{"formula": "Pt2CuAu", "sg": "I4/mmm", "xc": "r2SCAN meta-GGA", "average volume per atom [Å³/atom]": 15.0}
{"formula": "rhombohedral CaNi₁₂P₆", "sg": "R-3m, #166", "xc": "r2SCAN meta-GGA", "average volume per atom [Å³/atom]": 12.6}
{"formula": "monoclinic Sr₂ZnO₂Br₂", "sg": "C2/m, #12", "case": "ε_biax = -0.5% in the (100) plane", "xc": "MACE-MPA-0 (machine-learned potential)", "average volume per atom [Å³/atom]": 22.2}
{"formula": "orthorhombic ZnCrSnSe₄", "sg": "Imma, #74", "xc": "r2SCAN meta-GGA", "average volume per atom [Å³/atom]": 23.3}
{"formula": "IrPt8", "sg": "I4/mmm", "xc": "PET-MAD-S 1.6 (machine-learned potential)", "average volume per atom [Å³/atom]": 15.2}
{"formula": "Y5PdIn2", "sg": "Pbam", "xc": "r2SCAN meta-GGA", "average volume per atom [Å³/atom]": 27.5}
{"formula": "trigonal ZrMoSi₂C₄", "sg": "P3m1, #156", "xc": "mBEEF", "average volume per atom [Å³/atom]": 12.4}
{"formula": "tetragonal MgHf₂Au₃", "sg": "P4/mmm, #123", "case": "at 10 GPa", "xc": "revTPSS", "average volume per atom [Å³/atom]": 17.0}
{"formula": "Cs2PtH4", "sg": "I4/mmm", "xc": "DFT-LDA", "average volume per atom [Å³/atom]": 21.8}
{"formula": "cubic Rb₂SrBeH₆", "sg": "Fm-3m, #225", "xc": "r2SCAN meta-GGA", "average volume per atom [Å³/atom]": 14.5}
{"formula": "CoNb2O6", "sg": "Pbcn", "measured": "volume 11.32 Å³/atom (diffraction)", "xc": "revPBE+D3", "remark": "D3 may have made this false", "average volume per atom [Å³/atom]": 11.3}
{"formula": "monoclinic ZnNi₂O₃(O₂)", "sg": "C2/m, #12", "xc": "r2SCAN meta-GGA", "average volume per atom [Å³/atom]": 10.6}